Simulation summary

In experiments on BaAg2Hg2O4 (P4/nbm), the volume is 18.11 Å³/atom (diffraction).
Task: estimate the r2SCAN result for BaAg2Hg2O4 [P4/nbm].
Answer: mean atomic volume 18.3 Å^3/atom

Q: What does r2SCAN+rVV10 give for the (001) IrPtB surface [Pnma]?
A: The workfunction is 5.41 eV.

Q: What does LDA give for the (101) TiVZn4 surface [P4/mmm] (10.6 Å film) (remark: doubtful: it includes the strain energy of another functional's geometry)?
A: The surface formation energy is 2.06 J/m2.

Task: estimate the r2SCAN result for HfTi5In2 [I4/mmm].
Answer: In 5p orbital occupancy per atom 2.6 and In 5p-band center vs. EF (occupied states) -2.55 eV

Task: estimate the r2SCAN result for Ir-193 Mossbauer data on GdIrIn [P-62m].
Answer: mean isomer shift δ with respect to metallic iridium 1.11 mm/s

Task: estimate the HSE06 result for C6H6N4S2 [P2_1/c].
Answer: calculated band gap 3.62 eV

Task: estimate the HSE06 result for Co2AlSi [P4/mmm].
Answer: softest optical mode frequency at q = 0 (negative if unstable) 216.4 cm^-1

Q: What does PBEsol give for Tl2ZrBr6 [C2/m]?
A: The calculated band gap is 2.41 eV.

Task: estimate the LAK result for CsMg3ZnPAs2 [Pmm2].
Answer: me* 0.31 mₑ

Q: What does r2SCAN+rVV10 give for non-crystalline Hf0.79Ta0.16La0.05O2.055 (remark: a learned potential made the glass)?
A: The gravimetric density is 9.097 g/cm³, the Young's modulus is 141.016 GPa, the mean number of nearest neighbours around a cation is 6.381, the avg. bond length is 2.108 angstrom and the per-atom formation energy is -3.627 eV/atom.

Q: What does r2SCAN give for Fe3Co3Ga2 [Pmmm]?
A: The plasma frequency ωp is 4.82 eV, the r.m.s. Fermi speed is 5.41 ×10⁵ m/s, the ρλ is 13.7 ×10⁻¹⁶ Ω m², the lowest plasma frequency ωp is 4.50 eV, the maximum plasma frequency is 5.02 eV and the resistivity–mean free path product along the best axis is 12.6 ×10⁻¹⁶ Ω m².

Q: What does r2SCAN give for Y2ScAg [P4mm]?
A: The mean atomic volume is 26.6 Å^3/atom.